Simulation summary

When tetragonal Nb₂CuSb₃ (space group P-4m2) is calculated with DFT (PBEsol), the lowest zone-centre optic mode frequency (negative when imaginary) is 92.02 cm-1, the mean linear thermal expansivity at 300 K is 9.069 ppm/°C, the Grüneisen constant γ at 300 K is 1.773, the isobaric heat capacity C_p at T = 300 K is 146.52 J/(mol K) and the entropy at 298.15 K is 204.84 J/(mol K). We ran PET-OMAD-S (machine-learned potential) on orthorhombic YSc₂N₃ (space group Pmmn) and found that its lowest zone-centre optic mode frequency (negative when imaginary) is 127.9 cm-1, its mean linear thermal expansivity at 300 K is 8.836 ppm/°C, its Grüneisen constant γ at 300 K is 1.825, its isobaric heat capacity C_p at T = 300 K is 119.82 J/(mol K) and its entropy at 298.15 K is 107.94 J/(mol K). When half-Heusler FeTiTe is calculated with PET-OMAD-S (machine-learned potential), the lowest zone-centre optic mode frequency (negative when imaginary) is 228.1 cm-1, the mean linear thermal expansivity at 300 K is 7.907 ppm/°C, the Grüneisen constant γ at 300 K is 1.788, the isobaric heat capacity C_p at T = 300 K is 69.72 J/(mol K) and the entropy at 298.15 K is 87.00 J/(mol K). We ran DFT (PBEsol) on orthorhombic Lu₂SSe₂ (space group Immm) and found that its lowest zone-centre optic mode frequency (negative when imaginary) is 69.80 cm-1, its mean linear thermal expansivity at 300 K is 10.40 ppm/°C, its Grüneisen constant γ at 300 K is 0.909, its isobaric heat capacity C_p at T = 300 K is 120.10 J/(mol K) and its entropy at 298.15 K is 191.85 J/(mol K). We ran r2SCAN meta-GGA on CaAl2S4 (space group I422) and found that its lowest zone-centre optic mode frequency (negative when imaginary) is 74.53 cm-1, its mean linear thermal expansivity at 300 K is 16.27 ppm/°C, its CTE perpendicular to c at 300 K is 20.68 ppm/°C, its linear thermal expansion coefficient parallel to the c axis at 300 K is 7.467 ppm/°C, its Grüneisen constant γ at 300 K is 1.255 and its isobaric heat capacity C_p at T = 300 K is 153.09 J/(mol K). When cubic Ta₃Te (space group Pm-3n) is calculated with DFT (PBEsol), the lowest zone-centre optic mode frequency (negative when imaginary) is 89.03 cm-1, the mean linear thermal expansivity at 300 K is 8.101 ppm/°C, the Grüneisen constant γ at 300 K is 2.116, the isobaric heat capacity C_p at T = 300 K is 99.08 J/(mol K) and the entropy at 298.15 K is 152.76 J/(mol K). When cubic AlRhRuTi (space group F-43m) is calculated with r2SCAN meta-GGA, the lowest zone-centre optic mode frequency (negative when imaginary) is 239.4 cm-1, the mean linear thermal expansivity at 300 K is 6.694 ppm/°C, the Grüneisen constant γ at 300 K is 1.713, the isobaric heat capacity C_p at T = 300 K is 89.96 J/(mol K) and the entropy at 298.15 K is 96.80 J/(mol K). When VMo2 (space group I4/mmm) is calculated with DFT (PBEsol), the lowest zone-centre optic mode frequency (negative when imaginary) is 206.2 cm-1, the mean linear thermal expansivity at 300 K is 5.298 ppm/°C, the CTE perpendicular to c at 300 K is 5.156 ppm/°C, the linear thermal expansion coefficient parallel to the c axis at 300 K is 5.582 ppm/°C, the Grüneisen constant γ at 300 K is 1.533 and the isobaric heat capacity C_p at T = 300 K is 69.78 J/(mol K). When trigonal Hf₂CN₄ (space group P-3m1) is calculated with r2SCAN meta-GGA, the lowest zone-centre optic mode frequency (negative when imaginary) is 117.5 cm-1, the mean linear thermal expansivity at 300 K is 6.135 ppm/°C, the CTE perpendicular to c at 300 K is 6.446 ppm/°C, the linear thermal expansion coefficient parallel to the c axis at 300 K is 5.513 ppm/°C, the Grüneisen constant γ at 300 K is 1.462 and the isobaric heat capacity C_p at T = 300 K is 119.63 J/(mol K). We ran r2SCAN meta-GGA on orthorhombic ordered MgS₀.₂Se₀.₈ (space group Immm) and found that its lowest zone-centre optic mode frequency (negative when imaginary) is 97.01 cm-1, its mean linear thermal expansivity at 300 K is 16.76 ppm/°C, its Grüneisen constant γ at 300 K is 1.788, its isobaric heat capacity C_p at T = 300 K is 47.90 J/(mol K) and its entropy at 298.15 K is 63.04 J/(mol K). When rhombohedral Ga₂NAs (space group R3m) is calculated with r2SCAN meta-GGA, the lowest zone-centre optic mode frequency (negative when imaginary) is 83.78 cm-1, the mean linear thermal expansivity at 300 K is 8.106 ppm/°C, the CTE perpendicular to c at 300 K is 9.847 ppm/°C, the linear thermal expansion coefficient parallel to the c axis at 300 K is 4.625 ppm/°C, the Grüneisen constant γ at 300 K is 1.142 and the isobaric heat capacity C_p at T = 300 K is 87.28 J/(mol K). We ran r2SCAN meta-GGA on monoclinic Al₂GaN₂P (space group P2₁) and found that its lowest zone-centre optic mode frequency (negative when imaginary) is 145.8 cm-1, its mean linear thermal expansivity at 300 K is 3.546 ppm/°C, its Grüneisen constant γ at 300 K is 0.730, its isobaric heat capacity C_p at T = 300 K is 108.00 J/(mol K) and its entropy at 298.15 K is 91.98 J/(mol K). We ran DFT (PBEsol) on rhombohedral copper indium telluride (CuInTe2) (space group R3m) and found that its lowest zone-centre optic mode frequency (negative when imaginary) is 31.28 cm-1, its mean linear thermal expansivity at 300 K is 8.258 ppm/°C, its CTE perpendicular to c at 300 K is 8.134 ppm/°C, its linear thermal expansion coefficient parallel to the c axis at 300 K is 8.505 ppm/°C, its Grüneisen constant γ at 300 K is 0.889 and its isobaric heat capacity C_p at T = 300 K is 97.92 J/(mol K). In the lab, CuInTe2 (I-42d) shows a linear thermal expansion coefficient of 7.1 10⁻⁶/K and a linear thermal expansion coefficient of 8.6 10⁻⁶/K (300 K, quoted from Petrov and Shtrum). In the lab, CuInTe2 (chalcopyrite, I-42d) shows a linear thermal expansion coefficient of 7.1 10⁻⁶/K (300 K). We ran r2SCAN meta-GGA on Ti2Pt (space group I4/mmm) and found that its lowest zone-centre optic mode frequency (negative when imaginary) is 143.5 cm-1, its mean linear thermal expansivity at 300 K is 9.630 ppm/°C, its Grüneisen constant γ at 300 K is 2.039, its isobaric heat capacity C_p at T = 300 K is 71.73 J/(mol K) and its entropy at 298.15 K is 99.81 J/(mol K). When Hf3C2N (space group I4/mmm) is calculated with r2SCAN meta-GGA, the lowest zone-centre optic mode frequency (negative when imaginary) is 136.2 cm-1, the mean linear thermal expansivity at 300 K is 5.546 ppm/°C, the Grüneisen constant γ at 300 K is 1.691, the isobaric heat capacity C_p at T = 300 K is 115.98 J/(mol K) and the entropy at 298.15 K is 124.20 J/(mol K). When orthorhombic Al₅TaTi₂ (space group Pmmm) is calculated with PET-OMAD-S (machine-learned potential), the lowest zone-centre optic mode frequency (negative when imaginary) is 141.3 cm-1, the mean linear thermal expansivity at 300 K is 9.495 ppm/°C, the Grüneisen constant γ at 300 K is 1.429, the isobaric heat capacity C_p at T = 300 K is 179.44 J/(mol K) and the entropy at 298.15 K is 194.80 J/(mol K). We ran PET-OMAD-S (machine-learned potential) on tetragonal Pt₃Nb (space group P4/mmm) and found that its lowest zone-centre optic mode frequency (negative when imaginary) is 78.91 cm-1, its mean linear thermal expansivity at 300 K is 8.626 ppm/°C, its Grüneisen constant γ at 300 K is 2.557, its isobaric heat capacity C_p at T = 300 K is 97.88 J/(mol K) and its entropy at 298.15 K is 150.92 J/(mol K). When orthorhombic molybdenum diboride (MoB2) (space group Pmmn) is calculated with r2SCAN meta-GGA, the lowest zone-centre optic mode frequency (negative when imaginary) is 227.0 cm-1, the mean linear thermal expansivity at 300 K is 4.241 ppm/°C, the Grüneisen constant γ at 300 K is 1.318, the isobaric heat capacity C_p at T = 300 K is 48.60 J/(mol K) and the entropy at 298.15 K is 35.97 J/(mol K). When MoB2 (phase not stated) is measured, the linear thermal expansion coefficient is 7.7 10⁻⁶/K. When cubic InIr₂Mg (space group Fm-3m) is calculated with r2SCAN meta-GGA, the lowest zone-centre optic mode frequency (negative when imaginary) is 132.1 cm-1, the mean linear thermal expansivity at 300 K is 8.852 ppm/°C, the Grüneisen constant γ at 300 K is 1.986, the isobaric heat capacity C_p at T = 300 K is 95.44 J/(mol K) and the entropy at 298.15 K is 135.04 J/(mol K). We ran r2SCAN meta-GGA on orthorhombic CdGePAs (space group I2₁2₁2₁) and found that its lowest zone-centre optic mode frequency (negative when imaginary) is 54.10 cm-1, its mean linear thermal expansivity at 300 K is 5.749 ppm/°C, its Grüneisen constant γ at 300 K is 0.731, its isobaric heat capacity C_p at T = 300 K is 92.00 J/(mol K) and its entropy at 298.15 K is 133.52 J/(mol K). When Ta2O5 (space group Cmmm) (at 3 GPa) is calculated with DFT (PBEsol), the lowest zone-centre optic mode frequency (negative when imaginary) is 18.01 cm-1, the mean linear thermal expansivity at 300 K is -2.178 ppm/°C, the Grüneisen constant γ at 300 K is -0.686, the isobaric heat capacity C_p at T = 300 K is 132.86 J/(mol K) and the entropy at 298.15 K is 143.71 J/(mol K). As measured, Ta2O5 (phase not stated) at ambient pressure has a linear thermal expansion coefficient of 0.8 10⁻⁶/K (273 to 673 K, read from graph), a heat capacity of 135.1 J/(mol K) (298 K) and a standard entropy of 34.2 cal/(mol K) (298 K). When hexagonal tantalum tetraboride (TaB4) (space group P6₃/mmc) is calculated with r2SCAN meta-GGA, the lowest zone-centre optic mode frequency (negative when imaginary) is 97.42 cm-1, the mean linear thermal expansivity at 300 K is 5.099 ppm/°C, the Grüneisen constant γ at 300 K is 1.351, the isobaric heat capacity C_p at T = 300 K is 78.00 J/(mol K) and the entropy at 298.15 K is 61.80 J/(mol K). When trigonal Mg₅CaP₄ (space group P-3m1) is calculated with r2SCAN meta-GGA, the lowest zone-centre optic mode frequency (negative when imaginary) is 88.43 cm-1, the mean linear thermal expansivity at 300 K is 14.24 ppm/°C, the Grüneisen constant γ at 300 K is 1.507, the isobaric heat capacity C_p at T = 300 K is 226.4 J/(mol K) and the entropy at 298.15 K is 257.6 J/(mol K). When rhombohedral AlYLa₂O₆ (space group R-3) is calculated with DFT (PBEsol), the lowest zone-centre optic mode frequency (negative when imaginary) is 78.86 cm-1, the mean electronic dielectric constant ε_∞ is 4.768, the mean linear thermal expansivity at 300 K is 6.231 ppm/°C, the Grüneisen constant γ at 300 K is 1.118, the isobaric heat capacity C_p at T = 300 K is 201.5 J/(mol K) and the entropy at 298.15 K is 221.5 J/(mol K). We ran PET-OMAD-S (machine-learned potential) on orthorhombic Al₂GaN₃ (space group Imm2) and found that its lowest zone-centre optic mode frequency (negative when imaginary) is 205.7 cm-1, its mean linear thermal expansivity at 300 K is 3.437 ppm/°C, its Grüneisen constant γ at 300 K is 0.785, its isobaric heat capacity C_p at T = 300 K is 97.74 J/(mol K) and its entropy at 298.15 K is 76.20 J/(mol K). When tetragonal HgMgSi₂Sb₄ (space group I-4) is calculated with DFT (PBEsol), the lowest zone-centre optic mode frequency (negative when imaginary) is 29.18 cm-1, the mean linear thermal expansivity at 300 K is 3.579 ppm/°C, the Grüneisen constant γ at 300 K is 0.411, the isobaric heat capacity C_p at T = 300 K is 185.68 J/(mol K) and the entropy at 298.15 K is 309.12 J/(mol K). We ran DFT (PBEsol) on orthorhombic aluminium arsenate (AlAsO4) (space group Cmmm) and found that its lowest zone-centre optic mode frequency (negative when imaginary) is 165.8 cm-1, its mean electronic dielectric constant ε_∞ is 4.105, its mean linear thermal expansivity at 300 K is 5.661 ppm/°C, its Grüneisen constant γ at 300 K is 1.213, its isobaric heat capacity C_p at T = 300 K is 99.06 J/(mol K) and its entropy at 298.15 K is 73.08 J/(mol K). We ran PET-OMAD-S (machine-learned potential) on SnSi4C5 (space group I-4) and found that its lowest zone-centre optic mode frequency (negative when imaginary) is 214.6 cm-1, its mean linear thermal expansivity at 300 K is 2.816 ppm/°C, its Grüneisen constant γ at 300 K is 0.759, its isobaric heat capacity C_p at T = 300 K is 148.5 J/(mol K) and its entropy at 298.15 K is 109.6 J/(mol K). We ran DFT (PBEsol) on tetragonal InAu₂Pd (space group P4/mmm) and found that its lowest zone-centre optic mode frequency (negative when imaginary) is 77.02 cm-1, its mean linear thermal expansivity at 300 K is 15.85 ppm/°C, its Grüneisen constant γ at 300 K is 3.081, its isobaric heat capacity C_p at T = 300 K is 103.16 J/(mol K) and its entropy at 298.15 K is 183.84 J/(mol K). We ran DFT (PBEsol) on GaAlSb2 (space group Pmm2) and found that its lowest zone-centre optic mode frequency (negative when imaginary) is 44.74 cm-1, its mean linear thermal expansivity at 300 K is 4.716 ppm/°C, its Grüneisen constant γ at 300 K is 0.561, its isobaric heat capacity C_p at T = 300 K is 93.32 J/(mol K) and its entropy at 298.15 K is 145.44 J/(mol K). When orthorhombic ordered PbGe₀.₅Si₃.₅ (space group Imm2) is calculated with DFT (PBEsol), the lowest zone-centre optic mode frequency (negative when imaginary) is 30.79 cm-1, the mean linear thermal expansivity at 300 K is 2.052 ppm/°C, the Grüneisen constant γ at 300 K is 0.281, the isobaric heat capacity C_p at T = 300 K is 108.75 J/(mol K) and the entropy at 298.15 K is 147.70 J/(mol K). We ran PET-OMAD-S (machine-learned potential) on tetragonal PtV (space group P4/mmm) and found that its lowest zone-centre optic mode frequency (negative when imaginary) is 176.1 cm-1, its mean linear thermal expansivity at 300 K is 7.991 ppm/°C, its CTE perpendicular to c at 300 K is 7.181 ppm/°C, its linear thermal expansion coefficient parallel to the c axis at 300 K is 9.612 ppm/°C, its Grüneisen constant γ at 300 K is 2.166 and its isobaric heat capacity C_p at T = 300 K is 47.32 J/(mol K).